Computed values

Task: estimate the GGA-PBE result for the (101) surface of MgHg2 (space group I4/mmm) (10.5 Å film) (remark: doubtful: it includes the strain energy of another functional's geometry).
Answer: surface formation energy 0.44 J/m^2

Task: estimate the GGA-PBE result for TiOF₂ (space group #152).
Answer: magnetic moment 0.00 μB per atom

Q: What does r2SCAN+rVV10 give for Th5Sb4 (space group P63/mcm)?
A: The formation energy per atom is -0.98 eV per atom.

Task: estimate the HSE06 result for KCu₂I₃ (space group #36).
Answer: theoretical energy band gap 2.97 eV

Task: estimate the rigid-ion Morse (force field) result for cassiterite (SnO₂) ((001) plane strained biaxially by +3%).
Answer: cell volume per atom 12.5 Å^3/atom
When unstrained SnO2 (P42/mnm) is measured, the volume is 11.92 Å³/atom (diffraction).

Q: What does PW91 give for TaWNb₂ (space group #216) (remark: doubtful: it includes the strain energy of another functional's geometry)?
A: The formation energy per atom is -0.03 eV per atom.

Q: What does GGA-PBE give for Cs5AuTe2 (space group Cmcm)?
A: The ρ is 2.98 g cm⁻³, the energy relative to competing phases is 82 meV atom⁻¹ and the cohesive energy (E_coh) is 2.21 eV per atom.

Task: estimate the GGA-PBEsol result for Ag₂Ga₃ (space group #164) (remark: doubtful).
Answer: ρ 7.719 g cm⁻³